crystal & symmetry & case & measured & functional & remark & result \\
\hline
Cu2ZnSiSe2S2 & C2 & - & - & r2SCAN & - & bulk modulus 80 GPa \\
crystalline Mo3VC4 on amorphous ZrO2 & - & - & - & r2SCAN & a learned potential made the glass; this method failed its lab check & effective work function 4.372 eV \\
SmPtAl & Pnma & - & - & r2SCAN & - & superconducting temperature at other mu star without 4f moments (0.10) 1.9 K; superconducting temperature at other mu star without 4f moments (0.16) 0.70 K \\
Y2CuSi3 & P6/mmm & - & - & r2SCAN & - & absorption of a small sphere in water (400 to 700 nm) 16 μm²/μm³; absorption of a small sphere in water (700 to 1350 nm) 4.3 μm²/μm³ \\
SrMg5Ag2 & Immm & - & - & r2SCAN & - & nearest neighbours (Mg–Ag) 2.72 Å; nearest neighbours (Sr–Ag) 3.39 Å \\
magnesium molybdate & C2/c & - & MgMoO4 (C2/m): refractive index = 1.83 (powder, at 589 nm, middle principal value, grain immersion in white light) & HSE06+BSE & - & binding energy of the lowest direct exciton 1.224 eV; energy of the lowest bright exciton 3.240 eV; refractive index at 589 nm with excitons 2.196 \\
Hf2RuAl3 & P63/mmc & +1.2% uniaxial strain along [11-20] & - & HSEsol & - & density of states within about 0.4 eV of the Fermi level 0.531 states/eV per atom; energy relative to the unstrained cell 1.355 meV/atom; uniaxial stress, positive in tension 2.353 GPa \\
C12H38B4N2O6 & P-1 & - & - & r2SCAN+rVV10 & - & electron effective mass 1.80 electron masses \\
W2Al & P-3m1 & - & - & r2SCAN & - & states at the Fermi level 0.49 per eV per atom \\
film of R3m NiS (10-11) on I4/mmm Mn2Au (110) & - & - & - & r2SCAN+rVV10 & - & shortest distance across 2.21 Å \\
MgAs2O4 & P4_2/mbc & - & - & r2SCAN & - & mean Bader basin volume (Mg) 4.4 Å³; mean Bader basin volume (As) 18.7 Å³; mean Bader basin volume (O) 14.0 Å³ \\
GeSiS4 & I-4 & - & - & r2SCAN & - & magnetic moment 0.00 μB per atom \\